Values from experiment

MgS (Fm-3m, Z = 4, 298 K, powder X-ray diffraction) | experimental | volume of the unit cell 140.8 Å³
LiCoPO4 (Pnma, 28 atoms per cell, 298 K, diffraction) | experimental | volume of the unit cell 284.9 Å³
C10H24N2NiO6 (C2, Z = 2, 293 K, diffraction) | experimental | volume of the unit cell 772.4 Å³
Lu5Co4Ge10 (Sc5Co4Si10 type, P4/mbm, Z = 2) | experimental | volume of the unit cell 655.5 Å³